We ran r2SCAN meta-GGA on Hf6InN (R-3) and found that its atomic volume is 19.6 A^3/atom.

When LuNbO<sub>4</sub> (Cmc2<sub>1</sub>) is calculated with DFT-LDA, the atomic volume is 12.8 A^3/atom.

We ran PBEsol+D3(BJ) on AlN (P4<sub>2</sub>/mnm) and found that its atomic volume is 10.8 A^3/atom. In experiments on AlN (P63mc), the volume is 10.43 Å³/atom (diffraction).

When NiScAlS<sub>4</sub> (Pnma) is calculated with r²SCAN+rVV10, the atomic volume is 19.1 A^3/atom.